Calculated properties

Within TM, Zn4MnSe4Te (I-4) is found to have a largest local spin magnetic moment μ_spin of 4.320 Bohr magnetons.
UCuAs2 (P4/nmm) (+1.5% biaxial strain in the (001) plane) was studied in DFT-LDA (remark: doubtful: differences from other cells or methods may come from unequal k-meshes, smearings or other settings), where its largest local spin magnetic moment μ_spin equals 1.783 Bohr magnetons.
KSmO2 (R-3m) (+2.25% uniaxial strain along [11-20], other dimensions held) was studied in r2SCAN meta-GGA, where its largest local spin magnetic moment μ_spin equals 4.872 Bohr magnetons.
Within SCAN+rVV10, MgV2S4 (Fd-3m) (spins parallel) is found to have a largest local spin magnetic moment μ_spin of 1.896 Bohr magnetons.
A (11-20)-oriented surface of La2FePdO6 (R-3) (5.6 Å film) was studied in HISS (remark: not the ground state), where its largest local spin magnetic moment μ_spin equals 3.314 Bohr magnetons.
Within DFT (PBEsol), CrNi3Al2 (Cmmm) (spins parallel) is found to have a largest local spin magnetic moment μ_spin of 2.475 Bohr magnetons, a mean density of states in a window of roughly ±0.4 eV centred on EF of 0.675 states/eV per atom and a spin polarization near the Fermi level of 6.60 %.
Experimentally, FeAsO4 (P21/c) has an ordered moment of 4.01 μB (for Fe, 4.2 K, time-of-flight neutron powder diffraction). Within HISS, monoclinic FeAsO4 (P21/c) (remark: not the ground state) is found to have a largest local spin magnetic moment μ_spin of 4.166 Bohr magnetons.
Within HSE12, FeSbO4 (I41/a) (at 6 GPa) is found to have a largest local spin magnetic moment μ_spin of 4.157 Bohr magnetons.